Experimental results

formula, source, volume of the conventional unit cell [Å³]
"C15H26Br2N2Zn (P1, 46 atoms per cell, 296 K, diffraction)", experimental, 432
"CaRbFe4As4 (1144, P4/mmm, Z = 1)", experimental, 196.9
"Sr2CuO4 (I4/mmm, Z = 2, oxygen content 4-δ)", experimental, 180.1
"FePt (P4/mmm, Z = 1, diffraction)", experimental, 27.59
"KAlO2 (cubic, high-cristobalite related, Fd-3m, 32 atoms per cell)", experimental, 454.8
"C5H5N3Cl2 (Iba2, 120 atoms per cell, 103 K, diffraction)", experimental, 1330
"Pa (tetragonal, I4/mmm, 2 atoms per cell)", experimental, 50.42
"H12C5NCl3 (P212121, 84 atoms per cell, 153 K, diffraction)", experimental, 985.6